DFT results

formula, space group, case, observed, theory, remark, result
Zr₂AuCu, "P4/mmm, No. 123", -, -, vdW-DF3-opt2, -, mean magnitude of the group velocity on the Fermi surface 2.608 10⁵ m/s
Pt2Cu2Al, I4/mmm, on the lattice of Co2Cu2Al, -, DFT-r2SCAN, doubtful: it relaxed to a cell whose proportions differ from the given one's by over 8%, lowest optical-branch frequency at the BZ center (negative for an imaginary mode) 98.96 cm^-1
Cu₆WSiS₈, "P6₃mc, No. 186", -, -, DFT-r2SCAN, -, lattice vibrational free energy at 50 K 41 meV per atom; lattice vibrational free energy at 100 K 38 meV per atom; lattice vibrational free energy at 200 K 22 meV per atom; lattice vibrational free energy at 298 K -3 meV per atom; lattice vibrational free energy at 600 K -122 meV per atom; lattice vibrational free energy at 1000 K -338 meV per atom
BaAu2SiS3Se, P1, -, -, DFT-r2SCAN, -, lowest optical-branch frequency at the BZ center (negative for an imaginary mode) 33.37 cm^-1; mean electronic dielectric constant ε∞ 5.864; long-wavelength index of refraction (isotropic average) 2.422
cubic BTO, -, -, volume = 13.61 Å³/atom (diffraction), MACE-MPA-0 (machine-learned potential), -, V/N 13.1 Å^3/atom
Hf₂NiAs, "P2₁/m, No. 11", "(1 1 1) slab, ISPIN = 1", -, DFT-r2SCAN, -, surface energy 1.65 J/m²
Sc5Cu4Ag, P4/mmm, -, -, DFT-r2SCAN, -, modulus of elasticity in shear 42.7 GPa; E-modulus 111 GPa; transverse contraction ratio 0.30; ρ 5.56 g/cm^3; K 94.6 GPa; universal elastic anisotropy (AU) 0.22
LiGeTe2, P-1, -, -, r²SCAN+rVV10, -, calculated Eg 0.58 eV
Ba₅Si₂N₆, "P2₁2₁2₁, No. 19", -, -, DFT-r2SCAN, signs depend on the cell's orientation, e14 component of the piezoelectric stress tensor -0.21 C/m2; e25 component of the piezoelectric stress tensor -0.53 C/m2; e36 component of the piezoelectric stress tensor -0.07 C/m2
NbCo₅, "Cmmm, No. 65", -, -, HSE12s, doubtful: the cell isn't fully relaxed, calculated Eg 0.00 eV
Ti₂GeSi₃, "Pmmn, No. 59", "neutral V_{Ge}, Ge-rich chemical potentials", -, DFT-r2SCAN, ends as Si on Ge's site beside a vacancy of Si, unrelaxed formation energy E_f 1.44 eV; net moment change 0.0 μ_B
Ba₂RhIr₃Sn₄, "P-4m2, No. 115", -, -, DFT-r2SCAN, -, modulus of elasticity in shear 28.1 GPa; E-modulus 77.1 GPa; transverse contraction ratio 0.37; ρ 10.2 g/cm^3; K 102 GPa; universal elastic anisotropy (AU) 0.43